Crystal  Symmetry  Case  Theory  Remark  Result  experiment
tantalum sulfide (TaS2)  R-3m  -  r2SCAN+D3(BJ)  -  cell volume per atom 19.5 A^3/atom  TaS2 (Fmm2): volume = 35.06 Å³/atom (diffraction)
yttrium tantalum niobium silicide (Y2TaNbSi2)  P-4m2  -  OFR2  -  E_form -0.65 eV per atom  -
sodium lead manganese chloride (NaPb2MnCl8)  P2/m  -  r2SCAN+U+rVV10  -  g(E_F) 0.20 per eV per atom  -
yttrium platinum silicide (Y2Pt6Si)  C2/m  (001) surface plane, 11.7 Å thick film  vdW-DF3-opt1  -  workfunction 4.95 eV  -
intermetallic Nb6RhPt5  Immm  -  r2SCAN meta-GGA  -  optical dielectric constant (real part, 633 nm) -7.6; imaginary permittivity ε″ at 633 nm 36  -
intermetallic ScNbCu  P4/nmm  -  r2SCAN meta-GGA  -  g(E_F) 0.71 per eV per atom  -
rubidium manganese oxide (Rb3Mn2O8)  R-3m  -  HSE06 hybrid DFT  -  calculated VBM–CBM gap 0.17 eV  -
strontium gold aluminum silicide (Sr2AuAl4Si3)  P-4m2  -  r2SCAN meta-GGA  -  Sr 4d projected DOS at the Fermi level (states/eV per Sr atom) 0.27; Au 5d projected DOS at the Fermi level (states/eV per Au atom) 0.057; Al 3p projected DOS at the Fermi level (states/eV per Al atom) 0.22; Si 3p projected DOS at the Fermi level (states/eV per Si atom) 0.12  -
Sr8Ru4WTeO24  P2/m  -  r2SCAN meta-GGA  -  E_form -2.24 eV per atom  -
zirconium gallium germanide (Zr4GaGe3)  Pm  -  r2SCAN meta-GGA  -  cell volume per atom 18.9 A^3/atom  -
rubidium potassium ruthenium fluoride (RbKRuF6)  P312  -  r2SCAN meta-GGA  -  electron DOS effective mass 24 m0; N_c at 300 K 2.9e+21 per cm³; energy offset of the next same-spin conduction band 0.00 eV; energy separation to the opposite-spin conduction band minimum 1.84 eV; DOS effective mass m*_DOS (holes) 14 m0; N_v at 300 K 1.4e+21 per cm³  -
In4O5Te  C2/m  -  DFT (PBEsol)  -  cell volume per atom 17.1 A^3/atom  -
Zr2WO4(PO4)2  Pbcn  C at the O position, Wyckoff 8d, x = 0.07, y = 0.35, z = 0.87  HSE06 hybrid DFT  -  double acceptor level (−/2−) above E_v 3.97 eV; double acceptor level (−/2−) below E_c 1.30 eV  -
barium aluminum niobium oxide (Ba2AlNbO6)  Fm-3m  (210) surface plane  r2SCAN meta-GGA  -  surface energy per unit area 1.22 J/m2  -
Ag5Ga2  C2/c  -  r2SCAN meta-GGA  -  calculated VBM–CBM gap 0.00 eV  -
Pb2NbO2(SeO3)2Cl  P21  F at the O position, Wyckoff site 2a, (x, y, z) = (0.33, 0.51, 0.76), atomic chemical potentials minimizing the defect formation energy  r2SCAN with HSE06 band edges  further charges may be stable  defect formation energy of the +1 charge state for E_F at the valence band edge -1.79 eV  -